First-principles data

tetragonal ordered Hf0.5Zr1.5Pt [P4mm] was studied in r²SCAN, where its calculated energy band gap equals 0.00 eV.
monoclinic Ag4SCl2 [P21/m] was studied in HSE, where its calculated energy band gap equals 1.62 eV.
Cu3Ti4O12 [Im-3] was studied in HSE, where its calculated energy band gap equals 0.00 eV.
Within r²SCAN, trigonal Ca2AgAu6 [P-3m1] is found to have a calculated energy band gap of 0.00 eV.
Within HSE, triclinic Rb3Fe2I8 [P1] is found to have a calculated energy band gap of 1.39 eV.
tetragonal Sc2InN3 [I4/mmm] (P = 5 GPa) was studied in mBJ, where its calculated energy band gap equals 1.44 eV.
Within M06-HF, rhombohedral ordered Mg0.25Zn0.75S0.5Se0.5 [R3m] (under uniaxial strain of +0.5% in the [0001] direction) is found to have a calculated energy band gap of 7.71 eV.
Within rVV10, triclinic C20H20AsF6O4S12 [P-1] (P = 1 GPa) is found to have a calculated energy band gap of 0.00 eV.
TlLu7Ge4O20 [Pc] was studied in HSE, where its calculated energy band gap equals 3.83 eV.
Within GW (G0W0@PBEsol), c-hafnium(IV) nitride (-3% (110) biaxial strain) is found to have a calculated energy band gap of 1.63 eV. Experiment gives unstrained Hf3N4 (I-43d) a band gap of 1.8 eV (at an unstated temperature, by x-ray absorption and emission).
hexagonal BaCrS3 [P63/mmc] was studied in r²SCAN, where its calculated energy band gap equals 0.00 eV.
Within HSE, the (010) face of monoclinic Ga2Al2NP3 [Cm] (3.7 Å thick layer) is found to have a calculated energy band gap of 3.24 eV.
triclinic K2Li2SiO4 [P-1] was studied in r²SCAN, where its calculated energy band gap equals 4.92 eV.
monoclinic BaMgB2O5 [C2] was studied in HSE, where its calculated energy band gap equals 6.17 eV.
AuAsO2 [P21/m] (+1.6% biaxial strain in the (001) plane, other dimensions held) was studied in DD-RSH-CAM, where its calculated energy band gap equals 2.79 eV.
Within GW (G0W0@r2SCAN), ScGa2AlN4 [Cmmm] is found to have a calculated energy band gap of 1.51 eV.
Within PBEsol+SOC, Rh5Fe [P4/mmm] (remark: not the ground state) is found to have a calculated energy band gap of 0.00 eV.
orthorhombic HfZr2GeS8 [C222] was studied in HSE, where its calculated energy band gap equals 1.22 eV.
monoclinic K3SmAs2S8 [C2/c] (geometry from r2SCAN plus rVV10 nonlocal correlation) was studied in G0W0@r2SCAN (remark: 4f levels left out), where its calculated energy band gap equals 3.56 eV. Measurements on K3SmAs2S8 (C2/c) find a band gap of 2.2 eV (UV/vis/NIR spectroscopy).
monoclinic FeNb4S8 [C2/m] was studied in HSE, where its calculated energy band gap equals 0.00 eV.
Within vdW-DF-cx, rhombohedral SrSn2P2 [R-3m] is found to have a calculated energy band gap of 0.00 eV.
Sc3In3AlN7 [R3m] was studied in HSE (remark: doubtful: the step to a band edge, which was taken from another method's bands, may not hold here), where its calculated energy band gap equals 1.75 eV.
Within MS2, trigonal selenium (under uniaxial strain of +3% in the [11-20] direction) is found to have a calculated energy band gap of 1.26 eV. Experimentally, unstrained Se (trigonal, P3121) has a band gap of 1.87 eV.
Within HSE, NiFe(PO4)2 [P21/m] is found to have a calculated energy band gap of 1.42 eV.